Ti3Sn (Cmcm), at 12 GPa
functional: DFT-HSE06
mean density of states in a window of roughly ±0.2 eV centred on E_F: 0.546 states/eV per atom

NbVIr2 (P4/mmm)
functional: DFT-r2SCAN
product of resistivity and electron mean free path along the least favourable axis: 24.9 ×10⁻¹⁶ Ω m²

AlIn2Sb3 (I-4m2, tetragonal)
functional: r2SCAN+rVV10
vibrational Helmholtz energy A_vib at 50 K: 25 meV/atom
vibrational Helmholtz energy A_vib at 100 K: 19 meV/atom
vibrational Helmholtz energy A_vib at 200 K: -6 meV/atom
vibrational Helmholtz energy A_vib at 298 K: -42 meV/atom
vibrational Helmholtz energy A_vib at 600 K: -196 meV/atom
vibrational Helmholtz energy A_vib at 1000 K: -460 meV/atom

DyPSe3S (P-1, triclinic), nitrogen replacing sulfur (N_S)
functional: r2SCAN+rVV10 with HSE06 band edges
ZPL energy for electron capture by the 0 charge state: 1.24 eV
lattice reorganization energy λ (e⁻ capture, initial q = 0): 0.53 eV
average phonon energy ⟨ħω⟩ for electron trapping at a defect of charge 0: 33 meV
lower bound to the Huang-Rhys S factor for electron capture at a centre in charge state 0: 16.2
classical activation energy for non-radiative electron capture by a centre of charge 0: 0.24 eV
emission maximum assuming radiative electron capture by a center of charge 0: 0.71 eV

MgTeO4 (P2/c, monoclinic), chlorine replacing oxygen (Cl_O), Wyckoff 4g, x = 0.24, y = 0.12, z = 0.59, equilibrium with the decomposition phases
functional: r2SCAN with HSE06 band edges
remark: further charges may be stable
defect formation energy at mid-gap: 2.52 eV

Rh2CaSiP (I4mm, tetragonal)
functional: DFT-r2SCAN
C_abs/V of a small sphere in water (400–700 nm): 19 μm²/μm³
C_abs/V of a small sphere in water (700–1350 nm): 5.9 μm²/μm³

LiSO3F (C2/m, monoclinic)
functional: DFT-HSE06
ε_∞: 2.09
refractive index: 1.44
double refraction: 0.038
below-bandgap Fresnel reflectance: 0.033
electronic polarizability α_e: 4.64 Å³ per formula unit

CaPdNiP2 (I-4m2), +3.6% uniaxial strain along [001]
functional: DFT-r2SCAN
wavenumber of the lowest-lying optical phonon at the Brillouin zone centre (negative if imaginary): 75.80 cm^-1

Ga5BN5P (Cm, monoclinic)
functional: DFT-PBEsol
computed band gap E_g: 0.0 eV

Al2Au3Mg3 (P6_3/mcm, hexagonal)
functional: DFT-r2SCAN
magnesium electric field gradient (V_zz): -1.26 ×10²¹ V/m²
η of the EFG at Mg: 0.06
unsigned quadrupole coupling constant (QCC) of Mg: 6.08 MHz
highest nuclear quadrupole resonance frequency of magnesium: 1.82 MHz
aluminum electric field gradient (V_zz): -1.10 ×10²¹ V/m²
η of the EFG at Al: 0.00

LaNiRhSnP (P4/nmm)
functional: DFT-r2SCAN
remark: metallic, and in good metals electrons carry most of the heat
B/G: 2.68
compressional wave velocity: 4.87 km/s
transverse sound velocity: 2.43 km/s
mean sound speed: 2.73 km/s
Debye characteristic temperature: 308 K
κ_min: 0.78 W/m-K

TiGaLaO5 (C2/c, monoclinic)
functional: r2SCAN shifted to the HSE06 gap
n(589 nm) at 9° from the a axis: 2.10
refractive index along the b axis at 589 nm: 2.10
refractive index (589 nm, nearly ⊥ ab plane): 2.16

ZrPt3/3C-SiC (110)
functional: DFT-r2SCAN
γ_int: 1.55 J m-2

Cr2SrO4 (P2_1/m, monoclinic)
functional: r2SCAN+U
avg. Bader vol. (Sr): 16.9 Å3
avg. Bader vol. (Cr): 7.7 Å3
avg. Bader vol. (O): 13.0 Å3

RbSnGe2As3 (Pnma)
functional: DFT-r2SCAN
total magnetic moment per atom: 0.0 Bohr magnetons per atom

BiPtLi (F-43m, cubic), type: PbFCl
functional: a second structure type
relative volume change on going to the PbFCl-type phase: -11 %
change in DFT band gap on transformation to the PbFCl-type structure: 0.00 eV

Sr(NO2)2·H2O (P2_1, monoclinic)
functional: DFT-r2SCAN
bulk modulus: 36 GPa

Co2YSb2 (I4/mmm, tetragonal)
functional: DFT-r2SCAN
Co magnetic moment: 0.97 μB

Cu(NH3)5F2·NH3 (P2_1, monoclinic)
functional: r2SCAN+rVV10
elastic constant C11: 33.8 GPa
elastic constant C12: 23.1 GPa
elastic constant C13: 16.3 GPa
elastic constant C22: 35.1 GPa
elastic constant C23: 20.0 GPa
elastic constant C33: 37.5 GPa

amorphous (B2O3)0.408(TiO2)0.4(Al2O3)0.192
functional: r2SCAN with HSE06's shift
remark: a learned potential made the glass
computed Tauc gap: 4.356 eV
n (λ = 633 nm): 1.770

beta-Ga2O3 (C2/m), interstitial N
functional: DD-RSH-CAM
remark: further charges may be stable
E(+1/+3) - E_VBM: 2.67 eV
E_CBM - E(+1/+3): 3.06 eV
E(0/+1) - E_VBM: 3.25 eV
E_CBM - E(0/+1): 2.48 eV
E(-3/0) - E_VBM: 5.49 eV
E_CBM - E(-3/0): 0.24 eV

In4Sb2S3 (P-3m1, trigonal)
functional: r2SCAN+rVV10
remark: doubtful: it includes the strain energy of another functional's geometry
formation energy: -0.4 eV atom⁻¹

H3OAsF6 (P-1, triclinic)
functional: r2SCAN+rVV10
energy separation between the two highest valence bands: 0.01 eV

InPdY4 (F-43m, cubic)
functional: DFT-r2SCAN
ρ_calc: 5.84 g/cm^3

PtCe (R-3m, rhombohedral)
functional: PET-OMat-S (machine-learned potential)
V/N: 20 Å^3/atom
experimental value: PtCe (Cmcm): volume 23.78 Å³/atom (diffraction)

bcc K, (001) biaxial strain, ε = -1%
functional: DFT-PBEsol
ρ_0λ within the basal plane: 21.72 10⁻¹⁶ Ω m²
ρ_0 × λ (∥ c): 21.82 10⁻¹⁶ Ω m²
strain energy: 0.175 meV/atom
mean in-plane normal stress in the tension-positive convention: -0.029 GPa

AlS (C2/m, monoclinic)
functional: r2SCAN+rVV10 shifted to the HSE06 gap
zero-frequency electronic refractive index: 2.27
ε_∞: 5.16
589 nm refractive index: 2.38
long-wavelength Δn: 0.073
birefringence at a wavelength of 589 nm: 0.087
constringence: 16

Ga3Pt4NiY2 (P-4m2, tetragonal)
functional: DFT-r2SCAN
interband contribution to ε_2 at 0.5 eV: 77
interband contribution to ε_2 at 0.75 eV: 50
interband contribution to ε_2 at 1 eV: 39
interband contribution to ε_2 at 1.25 eV: 31
interband contribution to ε_2 at 1.5 eV: 24
interband contribution to ε_2 at 2 eV: 17

InMn2Cs3Cl9 (P-3m1, trigonal)
functional: r2SCAN+U+rVV10
computed band gap E_g: 0.0 eV

IrLa3Se2 (Fddd, orthorhombic), 193Ir Mössbauer spectrum
functional: r2SCAN+rVV10
Ir isomer shift δ (vs. Ir metal): 3.77 mm/s

Li2AgRuF8 (Cmmm)
functional: r2SCAN shifted to the HSE06 gap
computed energy difference ΔE (absorption onset minus band gap): 0.00 eV
E_onset (direct absorption, α = 10/μm): 1.35 eV
ideal PCE at 0.5 μm absorber thickness (direct transitions only): 31.2 %

amorphous Ge2Sb2Te5
functional: r2SCAN+rVV10
remark: a learned potential made the glass
harmonic lattice specific heat C_V at 100 K: 0.180 J/g·K
harmonic lattice specific heat C_V at 150 K: 0.199 J/g·K
harmonic lattice specific heat C_V at 200 K: 0.207 J/g·K
harmonic lattice specific heat C_V at 250 K: 0.211 J/g·K
harmonic lattice specific heat C_V at room temperature: 0.213 J/g·K
harmonic lattice specific heat C_V at 400 K: 0.216 J/g·K